K₄Cm₂(CO₃)₃F₄ in #5 | r2SCAN shifted to the HSE06 gap | refractive index n (λ → ∞): 1.58 | electronic dielectric constant: 2.50 | optical constant n at 589 nm: 1.59 | long-wavelength birefringence: 0.109 | optical birefringence at 589 nm: 0.115 | ν_d: 71
manganese(IV) carbonate in #14, at 300 kelvin | r2SCAN+U | frequency at 50% cumulative lattice thermal conductivity: 81 cm⁻¹ | frequency at 90% cumulative lattice thermal conductivity: 212 cm⁻¹
hexagonal tungsten monocarbide in #187, at 300 kelvin | r2SCAN | frequency at 50% cumulative lattice thermal conductivity: 159 cm⁻¹ | frequency at 90% cumulative lattice thermal conductivity: 223 cm⁻¹
NbV₂Se₆ in #12 | r2SCAN+rVV10 | shortest V–Se bond length: 2.44 Å | shortest Nb–Se bond length: 2.56 Å
zinc(II) selenide in #156, at the lattice parameters of ZnS | HSE06 (remark: without LO-TO splitting) | highest optical phonon frequency at Γ: 293 cm⁻¹; vs experimental value: unstrained ZnSe (zincblende, F-43m): highest zone-centre phonon = 207 cm⁻¹ (Raman scattering)
ordered Ta₀.₅Nb₀.₅Ni₇ in #123 | r2SCAN | calculated band gap: 0.00 eV
K₃Pu₂ZrTe₆ in #12 | r2SCAN+rVV10 | mean Bader effective charge Q_B of K: 0.79 e | mean Bader effective charge Q_B of Pu: 1.55 e | mean Bader effective charge Q_B of Zr: 1.77 e | mean Bader effective charge Q_B of Te: -1.21 e
2H-copper indium oxide in #194 | r2SCAN | density-of-states mass of conduction electrons: 0.51 m0 | effective density of states in the conduction band at 300 K: 9.1e+18 per cm³ | energy separation to the next conduction band: 0.72 eV | effective mass of a hole (m*_h): 3.0 m0 | effective hole mass for density of states calculations: 11 m0 | effective density of states in the valence band at 300 K: 8.8e+20 per cm³
C₈H₂₀Ga₂O₂ in #2 | r2SCAN+rVV10 | ⟨V_Bader⟩(Ga): 12.1 Å^3 | ⟨V_Bader⟩(H): 7.3 Å^3 | ⟨V_Bader⟩(C): 11.7 Å^3 | ⟨V_Bader⟩(O): 12.8 Å^3
osmium oxypentafluoride in #62 | r2SCAN+rVV10 shifted to the HSE06 gap | energy at which direct absorption first reaches 1 per micrometre: 2.88 eV | calculated E_onset − E_g: 0.14 eV | energy at which direct absorption first reaches 10 per micrometre: 5.28 eV | coefficient of direct absorption for 589 nm light: 0.00 per μm | ideal solar conversion efficiency of a 0.5 micron thick PV cell without phonon-assisted absorption: 3.7 %
CoRh₂Zn in #225 | r2SCAN | E_form: -0.21 eV atom⁻¹
Ca5Ge2P in Pbam | r2SCAN | dip position in the reflection spectrum: 740 nm | reflectance at the dip minimum: 35 %
ScPb₂TaO₆ in #14, at 6 GPa | LDA (remark: doubtful: it includes the strain energy of another functional's geometry) | enthalpy relative to the Fm-3m phase: -22.93 meV per atom
K₂P₂S₆ in #71, n-type conduction | r2SCAN + SOC | maximum power factor divided by relaxation time at 300 K: 12 ×10¹⁰ W/(m K² s) | maximum power factor divided by relaxation time at 600 K: 24 ×10¹⁰ W/(m K² s) | maximum power factor divided by relaxation time at 900 K: 30 ×10¹⁰ W/(m K² s)
HfZrO4 in Pc, Si on Hf's site next to W on Hf's site, an ordered alloy | r2SCAN (remark: some electrons of Si_Hf–W_Hf(-3) may be the host's own) | metastable E(-3/-2) - E_VBM: 4.16 eV | metastable E(-4/-3) - E_VBM: 4.60 eV
Cs3As in P63cm | MS2 | E_form: -0.30 eV atom⁻¹
Ba₂YMoO₆ in #12 | r2SCAN+U | E_above_hull: 0.0 meV per atom | density: 6.20 g/cm3
wurtzite GaN in P63mc, As on N's site next to interstitial N | HSE06 (remark: As_N–N_i(-1) is lower with its parts further apart; shallow levels aren't counted) | lowest charge at which the defect is stable: -1 e
SrNiCuAu in #6, superlattice with a 1 + 1 repeat | r2SCAN | mean atomic volume: 20.9 A^3/atom
tungsten(IV) selenide in #187, at 600 kelvin | r2SCAN+rVV10 | lattice thermal conductivity along the a axis: 28 W/(m K) | lattice contribution to the b-axis thermal conductivity: 28 W/(m K) | κ_L,c: 0.75 W/(m K)
LaY₂MgCo in #123 | r2SCAN + SOC | Co orbital moment for magnetization along the c axis: 0.010 μ_B | orbital moment μ_L of Co for spins parallel to the a axis: 0.003 μ_B
CaSc₃N in #221 | PET-OMat-S (machine-learned potential) | lowest zone-center optical phonon frequency (negative if imaginary): 153.9 cm⁻¹
KCrS₃ in #71 | r2SCAN+rVV10 | hole effective mass along the a axis: 1.8 m0 | hole mass along the b-axis: 16 m0 | effective hole mass along the crystallographic c axis: 18 m0
Ba₂SrBiO₆ in #14 | r2SCAN | zz component of the Ba electric-field-gradient tensor in its principal axis system: -6.16 ×10²¹ V/m² | (V_xx − V_yy)/V_zz at the Ba site: 0.08 | magnitude of C_Q(Ba): 35.2 MHz | highest nuclear quadrupole resonance frequency of barium: 17.6 MHz | zz component of the Sr electric-field-gradient tensor in its principal axis system: 1.89 ×10²¹ V/m² | (V_xx − V_yy)/V_zz at the Sr site: 0.74